DFT results

compound; symmetry; case; theory; electronic specific heat coefficient Cel/T [mJ/(mol K²)]; measured
tetragonal Sc5Co4Ge (scandium cobalt germanide); P4/mmm; -; PBEsol+DMFT; 26.92; -
rhombohedral NbB2 (niobium boride); R-3m; using the MoB2 cell parameters; PBEsol+DMFT; 0.822; NbB2 (P6/mmm): Sommerfeld coefficient = 2.22 mJ/(mol K²) (roughly, below 10 K, by relaxation calorimetry, on a polycrystal)
RuFeIr3 intermetallic; -; (001)-oriented film, ca. 10 Å thick, in the ordered crystal's own setting, outermost Ir sites occupied by Pt; PBEsol+DMFT; 25.510; -
tetragonal TiCoPtAl intermetallic; I-4m2; -; PBEsol+DMFT; 5.272; -
V2Ir3Al; P4/mmm; -; PBEsol+DMFT; 14.274; -
ZrNbGe2Sb2; P4mm; -1% biaxial strain in the (001) plane; PBEsol+DMFT; 4.026; -
tetragonal MgRu2CoC (magnesium ruthenium cobalt carbide); P4/mmm; -; PBEsol+DMFT; 19.680; -
tetragonal Ti2GeAsTe2; P-4m2; using the Ti2SiAsTe2 cell parameters; PBEsol+DMFT; 6.156; -
orthorhombic Al5Cu2NiCoRu; Amm2; -; PBEsol+DMFT; 10.30; -
cubic Rh2ZnAl intermetallic; Fm-3m; -; PBEsol+DMFT; 2.820; -
rhombohedral Zr4Ir2Co intermetallic; R-3m; -; PBEsol+DMFT; 27.496; -
rhombohedral La2Co17 intermetallic; R-3m; -; PBEsol+DMFT; 342.2; -
cubic NiAlAs (nickel aluminum arsenide); F-43m; -; PBEsol+DMFT; 1.665; -
tetragonal RhGa4 intermetallic; P-42_1c; -; PBEsol+DMFT; 3.630; -
Fe2PdB2; P4/mbm; -; PBEsol+DMFT; 59.15; -
orthorhombic VWN (vanadium tungsten nitride); Imma; -; PBEsol+DMFT; 4.014; -